RhBaSbO6 (P312, no. 149) | r2SCAN and HSE06 (remark: signs depend on the cell's orientation) | piezoelectric coefficient e14: 0.02 C m⁻² | piezoelectric coefficient e22: -0.23 C m⁻²
Ga2SeS2 (I41md, no. 109) | r2SCAN+rVV10 | elastic stiffness C11: 79.4 GPa | elastic stiffness C12: 14.5 GPa | elastic stiffness C13: 14.6 GPa | elastic stiffness C33: 56.1 GPa | elastic stiffness C44: 25.1 GPa | elastic stiffness C66: 13.0 GPa
ZrLa2S5 (Pnma, no. 62) | revTPSS | heat of formation: -2.11 eV atom⁻¹
cubic cobalt(II,III) oxide | r2SCAN+U | shear modulus: 88.8 GPa | elastic modulus: 235 GPa | Poisson coefficient: 0.32 | theoretical density: 6.05 g/cm^3 | modulus of hydrostatic compression: 220 GPa | universal elastic anisotropy index: 0.46 [observed: shear modulus 83.7 GPa (polycrystal, 295 K, resonant ultrasound spectroscopy), Young's modulus 219 GPa (polycrystal, 295 K, resonant ultrasound spectroscopy), Poisson's ratio 0.308 (polycrystal, 295 K, resonant ultrasound spectroscopy), density 6.11 g/cm³ (spinel, X-ray density), bulk modulus 190.5 GPa (polycrystal, 295 K, resonant ultrasound spectroscopy)]